Experimental results

compound	unit cell volume (experimental) [Å³]
PdO (tetragonal, P42/mmc, Z = 2)	49.22
K2P2O5F2 (C2/c, 44 atoms per cell, diffraction)	688.3